Benchmark for Sm2O3 (C2/m)

Volume
- calculated, rVV10: 15.45 Å³/atom
- calculated, rev-vdW-DF2: 14.96 Å³/atom
- calculated, r2SCANh: 14.89 Å³/atom
- calculated, vdW-DF3-opt2: 14.9 Å³/atom
- calculated, PBE: 15.26 Å³/atom
- calculated, LDA: 14.26 Å³/atom
- calculated, optB88-vdW: 15.11 Å³/atom
- calculated, r2SCAN: 14.95 Å³/atom
- calculated, PBEsol: 14.68 Å³/atom
- calculated, r2SCAN0: 14.8 Å³/atom
- calculated, RPBE: 15.68 Å³/atom
- calculated, PBE0: 14.93 Å³/atom
- calculated, BLYP: 15.8 Å³/atom
- calculated, HSE06: 14.92 Å³/atom
- measured: 14.97 Å³/atom (diffraction)

Bulk modulus
- calculated, r2SCAN: 143 GPa
- measured: 153 GPa (powder, pressure-volume equation of state)
- measured: 125 GPa (polycrystal, fit of published Young's and shear moduli to zero porosity and 0 degC)

Young's modulus
- calculated, r2SCAN: 158 GPa
- measured: 150 GPa (polycrystal, fit of published measurements to zero porosity and 0 degC)
- measured: 145 GPa (polycrystal, room-temperature moduli extrapolated linearly to zero porosity)

Shear modulus
- calculated, r2SCAN: 60 GPa
- measured: 54.8 GPa (polycrystal, room-temperature moduli extrapolated linearly to zero porosity)

Density
- calculated, PBEsol: 7.89 g/cm³
- calculated, r2SCAN: 7.74 g/cm³
- calculated, PBE: 7.59 g/cm³
- calculated, HSE06: 7.76 g/cm³
- calculated, r2SCANh: 7.78 g/cm³
- measured: 7.43 g/cm³ (monoclinic)
- measured: 7.74 g/cm³ (B, monoclinic)

Formation energy
- calculated, PBE: -3.379 eV/atom
- calculated, LDA: -3.735 eV/atom
- calculated, revTPSS: -3.425 eV/atom
- calculated, PBEsol: -3.467 eV/atom
- calculated, LAK: -3.686 eV/atom
- calculated, r2SCANh: -3.748 eV/atom
- calculated, r2SCAN: -3.716 eV/atom
- calculated, optB86b-vdW: -3.601 eV/atom
- calculated, MACE-MPA-0 (a learned potential that was trained on PBE), at its own relaxed structure and not DFT's: -3.364 eV/atom
- calculated, HSE06+D3: -3.636 eV/atom
- calculated, revPBE: -3.226 eV/atom
- calculated, HSE06: -3.536 eV/atom
- calculated, RPBE: -3.212 eV/atom
- calculated, revPBE+D3: -3.399 eV/atom
- measured: -1815 kJ/mol, or -3.7631 eV/atom (formation enthalpy, B-type (monoclinic), 298.15 K, combustion calorimetry)
- measured: -433.9 kcal/mol, or -3.763 eV/atom (formation enthalpy, monoclinic, 298.15 K)
- measured: -1820 kJ/mol, or -3.78 eV/atom (formation enthalpy, powder, 298 K, solution calorimetry)
- measured: -437.9 kcal/mol, or -3.798 eV/atom (formation enthalpy, monoclinic, 298 K)